DFT results

compound  functional  result  experimental value
monazite-type CaSO4  r2SCAN+rVV10, harmonic  upper limit of the r2SCAN phonon spectrum 1258 1/cm; vibrational contribution to the entropy at 298 K (r²SCAN with dispersion) 103.8 J/(mol K); r²SCAN minimum phonon frequency (negative if imaginary, otherwise set to 0) 0 1/cm  CaSO4 (Cmcm): standard entropy = 106.5 J/(mol K) (298.15 K, evaluated compilation)
melilite-type ZnSr2Ge2OS6  r2SCAN+rVV10, harmonic  upper limit of the r2SCAN phonon spectrum 703 1/cm; entropy of lattice vibrations at 298 K at the r2SCAN level 349 J/(mol K); r²SCAN minimum phonon frequency (negative if imaginary, otherwise set to 0) 0 1/cm; single-axis r.m.s. atomic displacement √⟨u²⟩ of Ge at T = 0 K (r2SCAN meta-GGA) 0.04 Å; average vibrational frequency of Ge (r2SCAN) 232 1/cm; ⟨F⟩_Ge (r²SCAN) 321 N/m  -